DFT results

We ran HSE on C6H10Cl4N2Pt (P2_1/c) and found that its computed bandgap energy is 3.52 eV.

We ran r²SCAN shifted to the HSE06 gap on BaBe2AsP (I4mm) and found that its real part of the refractive index at 589 nm with the electric field perpendicular to c is 3.11 and its RI at 589 nm (along c) is 3.44.

We ran r²SCAN + spin-orbit coupling on conduction electrons in AgCuIn2Te4 (silver copper indium telluride) (I-4) (remark: The undoped crystal's own electrons and holes change the coefficient by 10 μV/K or more up to 10¹⁸ per cm³ at 600 K and up to 10¹⁸ at 900 K, and the second set's often at heavier doping and lower temperature too. Those values hang on the gap, and on giving electrons and holes the same relaxation time. r2SCAN usually makes a gap too narrow. HSE06 gives these bands a gap of 0.75 eV) and found that its Seebeck coefficient (1e+18 cm⁻³ doping, 600 K) is -210 uV/K, its Seebeck coefficient (1e+19 cm⁻³ doping, 600 K) is -103 uV/K and its Seebeck coefficient (1e+20 cm⁻³ doping, 600 K) is -88 uV/K.

We ran PET-OMAD-S (machine-learned potential) on Hf4AgHgN2 (hafnium silver mercury nitride) (P-3m1) (superlattice period 2 + 2) and found that its Voigt–Reuss–Hill shear modulus is 64.40 GPa, its Young's modulus E in the Hill approximation is 168.9 GPa, its Poisson's ratio (Voigt–Reuss–Hill average) is 0.312, its vL (polycrystal) is 4.137 km/s, its vt (polycrystal) is 2.163 km/s and its ΘD (elastic) is 286.9 K.

Experiment gives PtO (P42/mmc) a volume of 12.34 Å³/atom (diffraction). We ran r²SCAN on PtO (platinum oxide) (P4_2/mmc) and found that its volume per atom is 12.9 A^3/atom.

When the lanthanum–silicon complex (La_Hf–Si_Hf) in zircon-type HfSiO4 is calculated with PBE0 (remark: the host may rearrange around La_Hf–Si_Hf(+1)), the (2+/1+) level relative to the valence band maximum is 0.51 eV and the (1+/0) level relative to the valence band maximum is 1.15 eV.

We ran r²SCAN on the La-Y-Ag compound La2YAg6 (P6/mmm) and found that its enthalpy of formation is -0.27 eV atom⁻¹.

We ran HSE06 + spin-orbit coupling on the GaSb0.8125As0.1875/GaSb0.25As0.75 heterojunction, coherently strained to (001)-oriented InP and found that its conduction band offset (second layer relative to the first layer) is -0.397 eV, its valence band offset (first layer relative to the second layer) is 0.367 eV, its computed band gap Eg of the first layer is 0.630 eV and its computed band gap Eg of the second layer is 0.600 eV.

In experiments on K3CuC4N4 (R3c), the density is 2.03 g/cm³. When K3CuC4N4 (R3c) is calculated with r²SCAN, the convex hull distance ΔE_hull is 44 meV atom⁻¹, the E_coh is 5.00 eV atom⁻¹ and the calculated density is 2.07 g cm⁻³.

We ran GGA-PBEsol on the Mn-Co-Al compound MnCo3Al2 (P-3m1) (under uniaxial strain of +1.5% in the [0001] direction) and found that its net magnetic moment μ is 0.68 μ_B/atom.

We ran r²SCAN on the Ti-Hf compound TiHf2 (Cmmm) and found that its calculated density is 10.89 g cm⁻³, its average nearest-neighbor distance is 2.945 Å, its length of lattice vector a is 5.085 Å, its lattice constant b is 15.37 Å, its c is 3.160 Å and its average distance from the Hf site to the atoms in its nearest-neighbour shell is 3.102 Å.

We ran r²SCAN on Ca4Cd3In (I4/mmm) and found that its average net Bader charge per Ca atom is 1.31 e, its average net Bader charge per Cd atom is -1.23 e and its average net Bader charge per In atom is -1.55 e.